PtPdSr4 (P4/mmm) was studied in DFT (r2SCAN), where its elastic stiffness C11 equals 50.8 GPa, its elastic stiffness C12 equals 39.3 GPa, its elastic stiffness C13 equals 10.4 GPa, its elastic stiffness C33 equals 78.8 GPa, its elastic stiffness C44 equals 5.5 GPa and its elastic stiffness C66 equals 34.5 GPa.
Ag2PdMg5 (Pbam) was studied in DFT (r2SCAN), where its shear modulus of elasticity equals 20.2 GPa, its Young's modulus equals 54.8 GPa, its Poisson's coefficient ν equals 0.36, its density equals 5.02 g/cm3, its modulus of hydrostatic compression equals 64.7 GPa and its universal anisotropy index A^U equals 8.2.
a-Sb0.4Te0.28Se0.32 was studied in r²SCAN+rVV10 (remark: a learned potential made the glass), where its isochoric specific heat capacity from harmonic phonons at 100 K equals 0.184 J/(g K), its isochoric specific heat capacity from harmonic phonons at 150 K equals 0.205 J/(g K), its isochoric specific heat capacity from harmonic phonons at 200 K equals 0.214 J/(g K), its isochoric specific heat capacity from harmonic phonons at 250 K equals 0.219 J/(g K), its isochoric specific heat capacity from harmonic phonons at 300 K equals 0.221 J/(g K) and its isochoric specific heat capacity from harmonic phonons at 400 K equals 0.224 J/(g K).
Hf3Ba4O10 (I4/mmm) was studied in DFT (r2SCAN), where its density equals 7.86 g/cm3, its E_hull (compound itself excluded from the hull) equals 0 meV per atom and its cohesive energy E_c equals 6.83 eV/atom.
Within r²SCAN+rVV10 shifted to the HSE06 gap, BaCe2Si2S8 (Cc) is found to have an index of refraction for b-polarized light (589 nm) of 2.10, a RI at 589 nm (vibration direction 9° from a) of 2.10 and a refractive index n for 589 nm light polarised almost normal to the a–b plane of 2.15.
The Mössbauer signal from 151Eu nuclei in EuB2H6 (C2/m) was studied in DFT (r2SCAN), where its Eu Mössbauer shift δ (w.r.t. EuF3) equals -14.5 mm/s, its e²qQ for Eu equals 9.68 mm/s, its europium electric field gradient (V_zz) equals 7.70 ×10²¹ V/m² and its asymmetry parameter of the electric field gradient at Eu equals 0.11.
Within DFT (r2SCAN), Ta2Sc5B12 (R-3m) is found to have a cell volume per atom of 10.4 Å³/atom.
Ga3Ce3Ge2O10S3 (P-62c) was studied in DFT-LDA, where its formation enthalpy equals -2.29 eV/atom.
ZnBa2Ge2O7 (P-421m) was studied in the Bethe-Salpeter equation (on r²SCAN's bands, from G0W0's gap), where its computed E_opt (lowest bright exciton, QP gap from G0W0) equals 5.52 eV.
rock-salt dysprosium monoarsenide was studied in DFT (r2SCAN), where its cell volume per atom equals 24.4 Å³/atom. Experimentally, DyAs (Fm-3m) has a volume of 24.14 Å³/atom (diffraction).
Mo3Cr2MnB4 (Amm2) was studied in DFT (r2SCAN), where its cell volume per atom equals 10.2 Å³/atom.
TaSr2LiN3F (Pbca) was studied in DFT (r2SCAN), where its electron effective mass along b equals 1.4 m0, its electron effective mass along [100] equals 2.3 m0 and its electron mass parallel to the c-axis equals 25 m0.